Simulation summary

At the DFT-r2SCAN level, MoReO6 (P4/mmm) shows a mean atomic volume of 13 Å3/atom.

According to DFT-PBEsol, Sr2Cu2O5 (Pmma) has a mean atomic volume of 12 Å3/atom.

At the r2SCAN+rVV10 level, BaAuAs (P63/mmc) shows a mean atomic volume of 27 Å3/atom.

Experiment gives AlAs (F-43m) a volume of 22.67 Å³/atom (diffraction). According to DFT-r2SCAN, zinc-blende aluminium arsenide has a mean atomic volume of 23 Å3/atom.

At the DFT-PBE level, Mn2VF6 (P-31m) shows a mean atomic volume of 13 Å3/atom.

At the r2SCAN+rVV10 level, KPdIO6 (P312) shows a mean atomic volume of 15 Å3/atom.

At the DFT-r2SCAN level, LaTaC2 (C2/m) shows a mean atomic volume of 16 Å3/atom.

According to DFT (LDA), OsIr2B2 (I4/mmm) has a mean atomic volume of 11 Å3/atom.

According to DFT-r2SCAN, SrRh2Ge2 (P4/nmm) has a mean atomic volume of 19 Å3/atom.

In experiments on NaBeAs (P63/mmc), the volume is 18.85 Å³/atom (diffraction). According to DFT-r2SCAN, NaBeAs (P213) has a mean atomic volume of 19 Å3/atom.

According to WC, ZrInN2 (P4/mmm) (superlattice period 1 + 1) has a mean atomic volume of 12 Å3/atom.

At the DFT-r2SCAN level, Na4Pt7Tl2 (R-3m) (spin polarisation off) shows a mean atomic volume of 18 Å3/atom.